Compound; Space group; Case; Functional; Result; observed
Ba4 Hf7 O24 Pt1 Ra4; P-3m1; -; r²SCAN+rVV10; E_form -3.43 eV/atom; -
LaTe2; Pma2; electrons; HSE06+SOC; "maximum power factor per unit relaxation time (PF/τ) at room temperature 11 ×10¹⁰ W/(m K² s); maximum power factor per unit relaxation time (PF/τ) at 600 K 28 ×10¹⁰ W/(m K² s); maximum power factor per unit relaxation time (PF/τ) at 900 K 41 ×10¹⁰ W/(m K² s)"; -
beta-tungsten monoboride; Cmcm; -; the RPA on the bulk modulus (on r²SCAN's orbitals); RPA bulk modulus 356 GPa; WB (I41/amd): bulk modulus = 381 GPa (powder, radial X-ray diffraction in a diamond anvil cell to 36 GPa)
Au1 Ba1 P1 Ru1; P4/nmm; -; DFT-r2SCAN; "interband part of Im ε(ω) at a photon energy of 0.5 eV 26; interband part of Im ε(ω) at a photon energy of 0.75 eV 40; interband part of Im ε(ω) at a photon energy of 1 eV 24; interband part of Im ε(ω) at a photon energy of 1.25 eV 13; interband part of Im ε(ω) at a photon energy of 1.5 eV 11; interband part of Im ε(ω) at a photon energy of 2 eV 13"; -
Ba5 S1 Se4 (001) surface; Immm; terminated by a half layer of BaS, with BaSe beneath, from the bulk band edges; DFT-HSE06; conduction band minimum below the vacuum level 1.81 eV; -
Cr3 F8 In2; P-1; -; r²SCAN+U+rVV10; "logarithmic derivative of the magnetic moment with respect to volume 0.10; K 15.3 GPa"; -
In1 Ir1 O6 Sr2; Fm-3m; -; DFT-r2SCAN; "closest Ir–O contact distance 1.95 Å; closest In–O contact distance 2.10 Å; closest Sr–O contact distance 2.86 Å"; -
Bi3 In1 Te6; R3m; -; AMSET without the carriers' screening of phonons (r²SCAN's bands fitted to HSE06's, with spin-orbit coupling); "AMSET hole drift mobility at T = 600 K 56 cm²/Vs; p-type PF_max (AMSET, 600 K) 4.3 μW/(cm K²); Seebeck coefficient calculated with AMSET at 600 K and a hole concentration of 10¹⁹ cm⁻³ 78 uV/K; peak p-type ZT at 600 K with an assumed lattice thermal conductivity 0.16; AMSET hole mobility along the second-best axis at 600 K 65 cm²/Vs; 1/τ_POP (holes, pure crystal, 600 K) 98.5 per ps"; -
Cu3 Ga5 Sr2; P-4m2; -; DFT-r2SCAN; "zz component of the Sr electric-field-gradient tensor in its principal axis system -1.78 ×10²¹ V/m²; asymmetry parameter of the electric field gradient at Sr 0.20; magnitude of the Sr quadrupole coupling constant 13.1 MHz; highest nuclear quadrupole resonance frequency of strontium 2.18 MHz"; -
S1 Se3 W2; P-6m2; holes; HSE06+SOC; "Seebeck coefficient at 600 K and a carrier concentration of 1e+18 cm⁻³ 585 uV/K; Seebeck coefficient at 600 K and a carrier concentration of 1e+19 cm⁻³ 390 uV/K; Seebeck coefficient at 600 K and a carrier concentration of 1e+20 cm⁻³ 200 uV/K; Seebeck coefficient at 600 K and a carrier concentration of 1e+21 cm⁻³ 55 uV/K"; -
Fe4 Si2 Ti1; P4_2/mnm; -; DFT-r2SCAN; "logarithmic derivative of the magnetic moment with respect to volume 1.32; K 149 GPa"; -
Ca1 Cr1 La1 O6 V1; Pc; -; r²SCAN+U; "magnitude of the La quadrupole coupling constant 50.5 MHz; highest nuclear quadrupole resonance frequency of lanthanum 10.6 MHz; zz component of the Cr electric-field-gradient tensor in its principal axis system 2.70 ×10²¹ V/m²; asymmetry parameter of the electric field gradient at Cr 0.50; magnitude of the Cr quadrupole coupling constant 9.79 MHz; highest nuclear quadrupole resonance frequency of chromium 5.09 MHz"; -
Li2MgCl2Br2; Cmmm; -; r²SCAN+D4; "wavenumber of the lowest-lying optical phonon at the Brillouin zone centre (negative if imaginary) 77.72 cm-1; mean clamped-ion dielectric constant 2.996; mean long-wavelength refractive index 1.731"; -
Ge2 Ni1 Ti6; P-62m; -; DFT-r2SCAN; volume per atom 15.8 Å³ per atom; -
Ge1 N8 Si3 Sn2; C2/m; indium on the silicon site (6-fold site), 1 in 6; r²SCAN+D3(BJ); ΔE_sub 3.67 eV; -
CuAg4Ga4; I4/mmm; -; DFT-r2SCAN; "Cu-3d N(EF) per eV per Cu atom 0.096; Ag-4d N(EF) per eV per Ag atom 0.059; Ga-4s N(EF) per eV per Ga atom 0.12; Ga-4p N(EF) per eV per Ga atom 0.32"; -